First-principles data

Crystal	Space group	Method	Average volume per atom [Å3/atom]	observed
Tl₂AcMnO₆	P1, no. 1	r2SCAN	15.0	-
Ca₅Al₂Bi₆	Pbam, no. 55	r2SCAN+rVV10	30.5	-
C₁₄H₁₈ClCuN₄S₂	P-1, no. 2	r2SCAN+rVV10	10.3	-
Suzuki-type Na₆MgCl₈	-	HSE06	23.7	-
C₁₂H₈CuN₄O₂	P-1, no. 2	r2SCAN+rVV10	10.1	-
Pt₃S₂Se₂Te₂	P3m1, no. 156	r2SCAN+rVV10	21.6	-
Nb₂FeZn	P4/mmm, no. 123	MACE-MPA-0 (machine-learned potential)	15.5	-
Mg₃Ir₂Ag	P4/mmm, no. 123	r2SCAN	15.7	-
ZnFe₃(P₂O₇)₂	P2₁/c, no. 14	r2SCAN+U	10.8	-
Sc2Ge3	Immm	r2SCAN	18.9	-
D022 vanadium trialuminide	I4/mmm, no. 139	OFR2	14.3	-
MgCaO₂	R-3m, no. 166	HSE06	11.5	-
Ta7Co	Im-3m	HSE06	17.0	-
YMn₄Si₂	P4₂/mnm, no. 136	r2SCAN	16.0	-
Cs2Ag2TiS4	C222	PBEsol	26.7	Cs2Ag2TiS4 (P42/mcm): volume = 27.35 Å³/atom (153 K, diffraction)
Lu₆IrBr₁₀	P-1, no. 2	r2SCAN+rVV10	29.4	-
CsKPdH₄	I-4m2, no. 119	r2SCAN	22.2	-
CuNi₃	Fmmm, no. 69	SevenNet-l3i5 (machine-learned potential)	11.0	-
K2MgZnF6	P4/mmm	r2SCAN	12.9	-
ordered Ge₀.₄Si₀.₆	Cm, no. 8	GFN1-xTB (tight binding)	22.9	-
Ca₂CuRhO₆	P2₁/c, no. 14	r2SCAN	11.1	-
K₂Tl₃NpS₆	C2/m, no. 12	r2SCAN+rVV10	27.9	-
C18H13Cl2N3OS	P-1	r2SCAN+rVV10	10.5	-
Pd₆CuAl₂	P4₂/mnm, no. 136	r2SCAN	14.1	-
Co₂Ga₂Ge	P-3m1, no. 164	LDA	12.9	-
Th3N4	R-3m	HSE06	16.8	volume = 16.94 Å³/atom (diffraction)
RuSn	Pm-3m, no. 221	r2SCAN	16.5	-
KAgPtF₆	P312, no. 149	r2SCAN	17.6	-
Sc5AgGa2	I4/mcm	r2SCAN	21.2	-
ZnNiPuO6	C2/c	r2SCAN+U	11.2	-
foordite (tin niobate)	-	PET-MAD-S 1.6 (machine-learned potential)	13.0	volume = 12.87 Å³/atom (diffraction)
NaAu₃Co₄O₈	Imm2, no. 44	HSE06	10.9	-